Computed values

Measurements on MnGa2S4 (I-4) find a band gap of 3.47 eV (single crystal, in the basal plane, spectroscopic ellipsometry). According to hybrid DFT (HSE06), manganese thiogallate (MnGa₂S₄) [No. 82] has a theoretical E_g of 3.52 eV. At the hybrid DFT (HSE06) level, Na₃Np₂PuSe₆ [No. 12] shows a theoretical E_g of 1.50 eV.